Benchmark for IrO2 (P42/mnm)

Formation energy. Experiment gives -240.2 kJ/mol, or -0.8298 eV/atom (formation enthalpy). Calculations give -0.92 eV/atom with r2SCANh, -0.987 eV/atom with r2SCAN+rVV10, -0.616 eV/atom with RPBE, -0.798 eV/atom with PBE, -0.787 eV/atom with HSE06, -1.272 eV/atom with LDA, -0.949 eV/atom with r2SCAN, -1.01 eV/atom with vdW-DF-cx, -1.067 eV/atom with LAK, -0.872 eV/atom with HSEsol, -0.935 eV/atom with rev-vdW-DF2, -0.772 eV/atom with PBE0, -0.8 eV/atom with the RPA on formation and cohesion (on r2SCAN's orbitals) and -0.79 eV/atom with SevenNet-0 (machine-learned potential).

Volume. In the lab it is 10.68 Å³/atom (diffraction). Calculations give 10.61 Å³/atom with r2SCAN, 10.87 Å³/atom with optB88-vdW, 10.55 Å³/atom with r2SCAN+D4, 10.45 Å³/atom with PBE0, 10.71 Å³/atom with rSCAN, 10.79 Å³/atom with MS-B86bl, 10.64 Å³/atom with PET-MAD (a learned potential that was trained on r2SCAN), at its own relaxed structure and not DFT's, 10.6 Å³/atom with vdW-DF-cx, 10.29 Å³/atom with LDA, 10.45 Å³/atom with HSE06, 10.87 Å³/atom with PBE, 10.83 Å³/atom with B3LYP, 10.51 Å³/atom with PBEsol and 10.4 Å³/atom with HSE06+D3.

Density. In the lab it is 11.7 g/cm³ (tetragonal, 298 K), 11.66 g/cm³ (tetragonal) and 11.655 g/cm³. Calculations give 11.81 g/cm³ with PBEsol, 11.7 g/cm³ with r2SCAN, 11.78 g/cm³ with r2SCAN+rVV10, 11.6 g/cm³ with vdW-DF3-opt2, 11.33 g/cm³ with PBE, 11.75 g/cm³ with r2SCANh and 11.76 g/cm³ with HSE06.

Band gap. Experiment gives 0 eV (rutile, metallic, no gap). Calculations give 0.00 eV with TPSS, 0.00 eV with HISS+SOC, 0.00 eV with HSEsol, 0.00 eV with PBE, 0.00 eV with vdW-DF-cx, 0.00 eV with MS2, 0.00 eV with HSE06, 0.00 eV with vdW-DF2, 0.00 eV with LDA, 0.00 eV with LAK, 0.00 eV with WC, 0.00 eV with AM05, 0.00 eV with PBEsol and 0.00 eV with r2SCAN.

Thermal expansion at 300 K. In the lab it is 3.8 10⁻⁶/K (in the basal plane, 300 K). Calculations give 2.706 10⁻⁶/K with PBEsol, 3.3 10⁻⁶/K with r2SCAN and 2.449 10⁻⁶/K with PET-OMAD-S (machine-learned potential).

Lattice constant a. Experiment gives 4.49 Å (rutile) and 4.499 Å (rutile). Calculations give 4.47 Å with PBE0, 4.477 Å with r2SCAN+D4, 4.433 Å with LDA, 4.479 Å with SCAN, 4.488 Å with r2SCAN, 4.54 Å with PBE, 4.52 Å with optB88-vdW, 4.466 Å with HSE06, 4.566 Å with RPBE, 4.474 Å with AM05, 4.482 Å with vdW-DF-cx, 4.472 Å with r2SCAN+rVV10, 4.503 Å with revPBE+D3 and 4.477 Å with PBEsol.

Heat capacity at 300 K. Experiment gives 57.3 J/(mol K) (heat capacity, 298 K) and 57.37 J/(mol K) (heat capacity, 298 K). Calculations give 51.9 J/(K mol IrO2) with PET-OMAD-S (machine-learned potential), 52.68 J/(K mol IrO2) with PBEsol and 53.1 J/(K mol IrO2) with r2SCAN.

Highest zone-center phonon (calculated without LO-TO splitting). In the lab it is 752 cm⁻¹ (rutile, A1g, highest of Raman-active modes only, Raman scattering). Calculations give 737.1 cm⁻¹ with optB88-vdW, 794 cm⁻¹ with LDA, 704.2 cm⁻¹ with RPBE, 760.8 cm⁻¹ with PET-MAD-S 1.6 (machine-learned potential), 661 cm⁻¹ with MACE-MPA-0 (machine-learned potential), 750.4 cm⁻¹ with PBEsol, 818.8 cm⁻¹ with HISS+SOC, 764.8 cm⁻¹ with vdW-DF-C09, 754.7 cm⁻¹ with r2SCAN, 721.5 cm⁻¹ with PET-OMat-S (machine-learned potential), 770.4 cm⁻¹ with HSE06, 745.5 cm⁻¹ with rev-vdW-DF2, 763.4 cm⁻¹ with vdW-DF-cx and 711.3 cm⁻¹ with PBE.

Lattice constant c. In the lab it is 3.159 Å (powder, from Ir-Ir distances fitted to Ir L3-edge EXAFS), 3.153 Å (rutile, 300 K, synchrotron powder XRD) and 3.14 Å (rutile). Calculations give 3.159 Å with r2SCAN+D4, 3.16 Å with r2SCAN+rVV10, 3.162 Å with r2SCAN, 3.217 Å with rVV10, 3.138 Å with HSE06, 3.136 Å with LDA, 3.192 Å with RPBE, 3.138 Å with PBE0, 3.189 Å with optB88-vdW, 3.125 Å with HSEsol, 3.189 Å with PBE, 3.192 Å with LAK, 3.152 Å with r2SCANh and 3.166 Å with vdW-DF-cx.